Calculated properties

Zr4SbAs2P (P-6m2) | r²SCAN | average volume per atom: 21.0 Å3/atom
ScPd7Ge2 (I4/mmm) | r²SCAN | average volume per atom: 16.1 Å3/atom
Fe9Al2Ge (P-3m1) | HSE06 | average volume per atom: 12.8 Å3/atom
zirconium tantalum nitride (ZrTa$_{2}$N$_{4}$) (Cmcm, orthorhombic) | r²SCAN | average volume per atom: 11.2 Å3/atom
yttrium platinum silicide (Y$_{2}$PtSi$_{2}$) (C2/m, monoclinic) | r²SCAN | average volume per atom: 20.0 Å3/atom
cadmium metagermanate perovskite (Pnma, orthorhombic) | r2SCAN+D3(BJ)-ATM | average volume per atom: 10.2 Å3/atom [experiment: CdGeO3 (C2/c): volume = 13.41 Å³/atom (diffraction)]
lithium strontium silver oxide (LiSr$_{2}$AgO$_{4}$) (P4/mmm, tetragonal) | PBEsol | average volume per atom: 13.6 Å3/atom
Ga$_{4}$B$_{6}$O$_{15}$ (R3, rhombohedral) | r²SCAN | average volume per atom: 10.7 Å3/atom
VRu intermetallic (P4/nmm, tetragonal) | r²SCAN | average volume per atom: 13.4 Å3/atom [experiment: VRu (Pm-3m): volume = 13.50 Å³/atom (diffraction)]
tantalum vanadium silicide (TaV$_{2}$Si$_{6}$) (C222, orthorhombic), (001) biaxial strain, ε = +3% | r²SCAN | average volume per atom: 13.9 Å3/atom
MgPtSn$_{2}$ intermetallic (P2$_{1}$/m, monoclinic) | r²SCAN | average volume per atom: 21.4 Å3/atom
LaIrSn (Pnma) | r²SCAN | average volume per atom: 23.3 Å3/atom
Bi$_{2}$B$_{6}$O$_{9}$ (P321, trigonal) | r2SCAN+rVV10 | average volume per atom: 13.7 Å3/atom
indium tantalum selenide (InTa$_{2}$Se$_{4}$) (R$\bar{3}$m, rhombohedral) | r²SCAN | average volume per atom: 23.6 Å3/atom
rubidium palladium fluoride (Rb$_{2}$PdF$_{5}$) (P4/mmm, tetragonal), (100) biaxial strain, ε = +1.2% | r²SCAN | average volume per atom: 19.6 Å3/atom
scandium telluride (Sc$_{3}$Te$_{2}$) (Pnma, orthorhombic) | r²SCAN | average volume per atom: 23.9 Å3/atom